Q: What does HSE give for an interstitial H atom in chalcopyrite copper indium sulfide?
A: The trap level Et − Ev (1+/0) is 1.18 eV and the trap depth Ec − Et (1+/0) is 0.01 eV.

Task: estimate the r²SCAN result for Y₄NiGe₈ in #25.
Answer: interband part of Im ε(ω) at a photon energy of 3 eV 13 and interband part of Im ε(ω) at a photon energy of 5 eV 10

Q: What does r²SCAN give for Sc₂MgNi₂ in #71?
A: The interband part of Im ε(ω) at a photon energy of 0.5 eV is 45, the interband part of Im ε(ω) at a photon energy of 0.75 eV is 35, the interband part of Im ε(ω) at a photon energy of 1 eV is 32, the interband part of Im ε(ω) at a photon energy of 1.25 eV is 26, the interband part of Im ε(ω) at a photon energy of 1.5 eV is 21 and the interband part of Im ε(ω) at a photon energy of 2 eV is 18.

Q: What does HSE give for C₂H₁₂GaN₂O₁₁P₃ in #9?
A: The calculated band-gap energy is 7.00 eV.

Q: What does r2SCAN+U give for NaCuO₂ (sodium cuprate(III)) in #63?
A: The crystal density is 3.82 g/cm3 and the energy above the convex hull of competing phases is 12 meV atom⁻¹.

Task: estimate the HSE06+D3(BJ) result for C₅H₃ClN₂O₂ in #1 (at 6 GPa).
Answer: volume 9.2 A^3/atom
Measurements on C5H3ClN2O2 (P1) at ambient pressure find a volume of 11.50 Å³/atom (100 K, diffraction).

Q: What does HISS give for Cu₁₄ZnIn in #123?
A: The N(E) within ~0.4 eV of EF is 0.208 states/eV per atom.

Task: estimate the HSE result for Os substituting for Fe in FeNiZn₂ in #99 (1 out of 8).
Answer: N(E) within ~0.4 eV of EF 0.277 states/eV per atom, spin polarisation near the Fermi level -24.71 %, net μ_spin per cell 26.05 μ_B and largest single-site spin moment (m_max) 3.257 μ_B

Task: estimate the r²SCAN result for Li₃InF₆ in #14.
Answer: E_f -3.00 eV atom⁻¹

Task: estimate the r²SCAN result for BaNd₂ZnS₅ in #140 (remark: 4f levels left out).
Answer: distance to the convex hull 14 meV atom⁻¹ and crystal density 5.09 g/cm3

Task: estimate the r²SCAN result for Ta₂C (tantalum hemicarbide) in #60.
Answer: crystal density 15.02 g/cm3, energy above the convex hull of competing phases 51 meV atom⁻¹, cohesive energy per atom 8.49 eV atom⁻¹ and total DOS at the Fermi energy 0.28 per eV per atom
In experiments on Ta2C (hexagonal), the density is 15 g/cm³ (theoretical) and the cohesive energy is 8.58 eV per atom (atomization energy from thermochemical data at 298 K).

Task: estimate the r2SCAN+rVV10 result for RbNaTlBi in #160.
Answer: average Bader charge of Rb 0.73 e, average Bader charge of Na 0.78 e, average Bader charge of Tl -0.20 e and average Bader charge of Bi -1.31 e